Computed values

Within r2SCAN+rVV10, amorphous Si73C27 at 2.199 g/cm³ (remark: a learned potential made the glass) is found to have an E of 119.434 GPa, a mean bond length ⟨d⟩ of 2.142 Å, a formation energy of 0.333 eV atom⁻¹ and a hydrostatic stress (compression positive) of -5.610 GPa.
Within DFT-PBEsol, Cr2W5 [C2/m] (-2.4% (010) biaxial strain) is found to have a mean atomic volume of 14.1 Å³/atom.
Within SCAN0, Sb2ScAlO6 [R3m] (remark: doubtful: it includes the strain energy of another functional's geometry) is found to have a mixing enthalpy with respect to R3m SbAlO3 and R3m SbScO3 of 17.17 meV per atom.
Sc3PtGa3Si2 [P-62m] was studied in DFT (r2SCAN), where its DOS within ~0.2 eV of E_F equals 0.410 states/eV per atom.
The (21-31) surface of KAu5 [P6/mmm] was studied in DFT (r2SCAN), where its surface formation energy equals 0.78 J m-2.
Within r2SCAN+rVV10, Sb3Te [Pmm2] is found to have a Bader partial charge averaged over Sb sites of 0.10 e and a Bader partial charge averaged over Te sites of -0.29 e.
Within DFT (r2SCAN), Tl3W4O12 [Im-3m] is found to have a crystallographic density D_x of 10.46 g/cm^3, a ΔE vs. competing phases of 136 meV per atom, a cohesive energy E_c of 5.67 eV atom⁻¹ and a DOS at the Fermi level of 0.19 per eV per atom.
BaSr2Bi2 [P-3m1] was studied in r2SCAN+rVV10, where its shear modulus G equals 12.1 GPa, its E equals 31.2 GPa, its ν equals 0.29, its crystallographic density D_x equals 5.54 g/cm^3, its bulk modulus (K) equals 21.5 GPa and its universal anisotropy index A^U equals 3.0.
Within mTASK, a nanosheet of In2Si2P3Br3 (same cell size and shape as Al2Si2P3Br3) (remark: doubtful) is found to have a VBM depth below vacuum of 5.66 eV.
Within r2SCAN with HSE06 band edges, Pm_Zn in α-zinc pyrovanadate (remark: further charges may be stable; 4f levels left out) is found to have a charge-state transition level (1+/0) referenced to the VBM of 2.99 eV and a charge-state transition level (1+/0) under the CBM of 1.04 eV.
Within hybrid DFT (HSE06), AgMg2InS4 [Cm] is found to have a calculated band gap of 1.72 eV.
Holes in Ba2NdBiO6 [C2/m] was studied in hybrid DFT (HSE06), where its 900 K Seebeck coefficient when doped to 1e+18 carriers per cubic centimeter equals 877 uV/K, its 900 K Seebeck coefficient when doped to 1e+19 carriers per cubic centimeter equals 678 uV/K, its 900 K Seebeck coefficient when doped to 1e+20 carriers per cubic centimeter equals 480 uV/K and its 900 K Seebeck coefficient when doped to 1e+21 carriers per cubic centimeter equals 285 uV/K.
Within r2SCAN+rVV10, potassium trichlorostannate [R3c] is found to have a centre of gravity of the occupied Cl 3p states with respect to the top of the valence band of -2.34 eV.
Within DFT (r2SCAN), WMo6 [I4/mmm] is found to have a L* of 81, a color coordinate a* of 1, a color parameter b* of -1 and a CIELAB chroma of 1.
Within DFT-PBEsol, PdPtNi4B2 [Amm2] is found to have a mean atomic volume of 10.2 Å³/atom.
AgCuTiSe3 [P21/m] was studied in hybrid DFT (HSE06), where its calculated minimum vertical gap between the valence and conduction bands equals 0.76 eV, its calculated energy gap including spin-orbit interaction equals 0.72 eV and its calculated SOC-corrected minimum direct gap equals 0.75 eV.
the Al(100)/PtO2(110) interface was studied in r2SCAN+rVV10 with HSE06 band edges (remark: this method failed a lab check: a barrier's change between two metals on one substrate), where its E_c − E_F at the interface equals 1.04 eV and its E_F − E_v at the interface equals 1.07 eV.
Measurements on PbBiO2Cl (Cmcm) find a = 5.627, b = 12.425, c = 5.575 Å (diffraction, on the paper's own axes). perite PbBiO2Cl was studied in optB88-vdW, where its cell length a equals 5.682 Å, its length of lattice vector b equals 12.474 Å and its unit-cell edge length c equals 5.633 Å.
TlSnGaF6 [P3] was studied in rVV10, where its electron band mass equals 0.70 mₑ.
In the lab, unstrained C6H14N2 (P21/c) shows a volume of 8.56 Å³/atom (170 K, diffraction). Within PET-MAD-S 1.6+D3(BJ) (machine-learned potential), C6H14N2 [P21/c] (+2.25% (001) biaxial strain) is found to have a mean atomic volume of 7.8 Å³/atom.
Within DFT (r2SCAN), Na5GdMo4O16 [I41/a] (remark: without LO-TO splitting) is found to have a top zone-centre optical mode of 935 cm^-1.
ZrCoIrIn [F-43m] was studied in r2SCAN + spin-orbit coupling, where its magneto-crystalline anisotropy energy density K_MCA equals -2.35 MJ/m³ and its magnetocrystalline anisotropy energy equals -0.97 meV per magnetic atom.
Sr2Ir3O8 [C2/m] was studied in DFT (r2SCAN), where its elastic stiffness constant C11 equals 156 GPa, its elastic stiffness constant C12 equals 76.3 GPa, its elastic stiffness constant C13 equals 93.5 GPa, its elastic stiffness constant C22 equals 253 GPa, its elastic stiffness constant C23 equals 120 GPa and its elastic stiffness constant C33 equals 223 GPa.
Sr2Ag4Sn3Ge [P-4m2] was studied in DFT (r2SCAN), where its ε_1 at 633 nm equals -7.4 and its imaginary part of the dielectric function at 633 nm equals 6.9.